First-principles data

monoclinic As1 La6 P3 Se2 [C2]
functional: r2SCAN meta-GGA
min. optical phonon freq. at Γ (imag. as negative): 91.39 cm-1

monoclinic H3 P1 Se4 [Cm]
functional: MACE-MPA-0+D3(BJ) (machine-learned potential)
min. optical phonon freq. at Γ (imag. as negative): 11.35 cm-1

rhombohedral intermetallic SrCa2LaAg4 [R-3m]
functional: r2SCAN meta-GGA
lanthanum 5d occupation number per atom: 2.8
La 5d-band center vs. EF (occupied states): -1.57 eV
lanthanum 4f occupation number per atom: 0.1
La 4f-band center vs. EF (occupied states): -2.03 eV
silver 4d occupation number per atom: 9.9
Ag 4d-band center vs. EF (occupied states): -4.99 eV

LiAsSe2 [Cc]
functional: r²SCAN+SOC
remark: The undoped crystal's own electrons and holes change the coefficient by 10 μV/K or more up to 10¹⁹ per cm³ at 900 K, and the second set's often at heavier doping and lower temperature too. Those values, of which some even have their sign reversed, hang on the gap, and on giving electrons and holes the same relaxation time. r2SCAN usually makes a gap too narrow. HSE06 gives these bands a gap of 1.21 eV
600 K conductivity-to-relaxation-time ratio (undoped): 0.0025 ×10¹⁸ per Ω m s
900 K conductivity-to-relaxation-time ratio (undoped): 0.083 ×10¹⁸ per Ω m s

hexagonal ZnO(10-10) with a trigonal SiO2(10-10) overlayer
functional: r²SCAN+rVV10
closest atomic contact across the interface: 1.64 Å

tetragonal I3 K5 O2 Rb2 [I4/mmm]
functional: r²SCAN+rVV10
electric field gradient Vzz at Rb: -8.01 ×10²¹ V/m²
Rb-site field-gradient asymmetry parameter: 0.00
absolute value of the nuclear quadrupole coupling constant of rubidium: 25.9 MHz
maximum rubidium nuclear quadrupole resonance (NQR) frequency: 12.9 MHz
electric field gradient Vzz at O: -0.23 ×10²¹ V/m²
O-site field-gradient asymmetry parameter: 0.00

hexagonal intermetallic CaPd2Al3 [P6/mmm]
functional: r2SCAN meta-GGA
ρ(300 K): 20 μΩ·cm

Ti2SnC MAX phase [P63/mmc]
functional: r2SCAN meta-GGA
(1/ρ)(dρ/dT) at room temperature: 0.42 % per K
specific electrical resistance at 77 K: 1.4 μΩ·cm
8 nm wire resistivity at room temperature along the best of three axes: 21 μΩ·cm
current-weighted MFP at room temperature: 10 nm
Drude scattering time τ at room temperature: 16 fs
electronic thermal conductivity from the Wiedemann–Franz law at room temperature: 52 W/m·K

orthorhombic tin oxide (SnO) [Pmn2_1], tin self-interstitial, under the most favorable growth conditions for the defect
functional: r²SCAN+rVV10 with HSE06 band edges
remark: further charges may be stable
ΔEf(q = +3) with the Fermi energy at the VBM: 0.47 eV
ΔEf(q = +2) with the Fermi energy at the VBM: 0.13 eV
ΔEf(q = +1) with the Fermi energy at the VBM: 1.20 eV

orthorhombic magnesium mercury telluride (MgHg3Te4) [Pmn2_1]
functional: r²SCAN+rVV10
C11: 58.7 GPa
C12: 35.5 GPa
C13: 28.2 GPa
C22: 58.8 GPa
C23: 28.2 GPa
C33: 71.8 GPa

Sn0.244Ca0.756Te [Fm-3m], random substitutional alloy
functional: r²SCAN+rVV10
mixing enthalpy: 22.0 meV/atom
regular solution parameter Ω: 0.238 eV per shared site
volumetric mass density: 4.83 g/cm³
relative volume deviation from Vegard's law: 0.8 %

trigonal O2 S1 Se1 Sr2 Zn2 [P3m1], nitrogen substitutional on sulfur, under the most favorable growth conditions for the defect
functional: r²SCAN with HSE06 band edges
remark: further charges may be stable
ΔEf(q = 0) with the Fermi energy at the VBM: 2.50 eV
ΔEf(q = -1) with the Fermi energy at the VBM: 3.52 eV

monoclinic As2 K4 O16 U3 [P2_1/c]
functional: r2SCAN meta-GGA
theoretical smallest direct band-gap energy Eg,dir: 2.27 eV
theoretical band gap with SOC: 1.89 eV

CaScCu2Si2 [P-3m1]
functional: r2SCAN meta-GGA
Im ε_inter at ħω = 0.5 eV: 18
Im ε_inter at ħω = 0.75 eV: 7.7
Im ε_inter at ħω = 1 eV: 8.2
Im ε_inter at ħω = 1.25 eV: 17
Im ε_inter at ħω = 1.5 eV: 19
Im ε_inter at ħω = 2 eV: 22

monoclinic Mo2 S4 Te2 W1 [Cm], +2% [010] uniaxial strain
functional: PET-OMat-S+D3(BJ) (machine-learned potential)
volume: 20 Å³/atom

monoclinic Y2SiO5(20-1) with a CrVO4-type InVO4(010) overlayer
functional: r²SCAN+rVV10
work of separation per unit area: 1.45 J/m2
closest atomic contact across the interface: 1.73 Å
interface dipole: 1.81 eV

tetragonal Ce1 Cu2 Gd1 O2 S2 [P4mm]
functional: r2SCAN meta-GGA
VB effective density of states at room temperature: 7.4e+20 cm^-3
energy offset ΔE to the next same-spin valence band: 1.28 eV
splitting between the highest spin-up and highest spin-down valence states: 1.31 eV

cubic intermetallic HfAuIn [F-43m]
functional: r2SCAN meta-GGA
remark: signs depend on the cell's orientation
piezoelectric strain constant d14: 3.0 pC/N

fcc Cu(100) with a tetragonal Nb5Te4(110) overlayer, coincidence cell 2
functional: r²SCAN+rVV10
work of separation per unit area: 1.47 J/m2
closest atomic contact across the interface: 2.48 Å
ΔΦ (Nb5Te4 relative to Cu): -0.396 eV

orthorhombic barium hafnium selenide (BaHfSe3) [Cmcm], (010) facet, 10.7 Å thick film
functional: r²SCAN+SOC
remark: doubtful: it includes the strain energy of another functional's geometry
surface energy: 0.3 J/m2

CaAg2SiSe4 [I222], Ag vacancy
functional: DD-RSH-CAM
(0/1-) level relative to the valence band maximum: 0.02 eV
(0/1-) level's depth below the conduction band minimum: 1.21 eV

tetragonal N1 S4 Sc5 [I4/m]
functional: r2SCAN meta-GGA
ħω_p (intraband, unscreened): 4.30 eV
minimum unscreened plasma energy over polarizations: 3.79 eV
position of the lowest plasmon resonance: 11.97 eV
negative of the ratio of the real to the imaginary part of the permittivity at 633 nm: 0.82
solar absorptivity of the opaque material: 44 %
light transmittance τv of a 10 nm layer: 71 %

tetragonal intermetallic La3Zn2Ga [P4/mmm]
functional: r2SCAN meta-GGA
wavelength of the reflectance dip: 620 nm
dip reflectance: 59 %

monoclinic tantalum cobalt arsenide (Ta2CoAs) [P2_1/m]
functional: r2SCAN meta-GGA
N_5d(EF) of Ta in states/(eV·Ta atom): 0.48
N_3d(EF) of Co in states/(eV·Co atom): 0.67
N_4s(EF) of As in states/(eV·As atom): 0.006
N_4p(EF) of As in states/(eV·As atom): 0.070

orthorhombic Ge1 Te4 Zr1 [Cmc2_1]
functional: revPBE+D3
volume: 27 Å³/atom
measured: volume = 29.04 Å³/atom (150 K, diffraction)

USbS [P4/nmm]
functional: DFT-LDA
E_f: -0.9 eV/atom

monoclinic Be1 Cd2 S2 Se2 Zn1 [Pm]
functional: DD-PBE0
theoretical band gap: 2.8 eV

SnPo [R3m]
functional: r²SCAN+rVV10
electric field gradient Vzz at Po: -2.23 ×10²¹ V/m²
Po-site field-gradient asymmetry parameter: 0.00

Zr4PtCu [Cmmm]
functional: r2SCAN meta-GGA
N_4d(EF) of Zr in states/(eV·Zr atom): 0.75
N_5d(EF) of Pt in states/(eV·Pt atom): 0.53
N_3d(EF) of Cu in states/(eV·Cu atom): 0.12

xenotime YPO4
functional: r2SCAN meta-GGA
rigidity modulus: 65.3 GPa
modulus of elasticity: 171 GPa
Poisson ratio: 0.31
volumetric mass density: 4.25 g/cm³
B: 145 GPa
universal anisotropy index A^U: 3.2
measured: density = 4.307 g/cm³ (xenotime (zircon type), 299 K, X-ray diffraction), bulk modulus = 149 GPa (zircon, 300 K, synchrotron powder XRD)

tetragonal intermetallic MnFe5Ga4 [P4/mmm]
functional: PBEsol+SOC
density of states within about 0.2 eV of the Fermi energy: 1.157 states/eV per atom
maximum atom-resolved spin moment: 2.035 μ_B
maximum absolute local orbital moment: 0.039 μ_B

orthorhombic rhodium boride (Rh2B) [Pnma], one boron and one rhodium atom with their lattice sites swapped, charge: 0
functional: r2SCAN meta-GGA
energy required to interchange two atoms on nearby lattice sites: 3.25 eV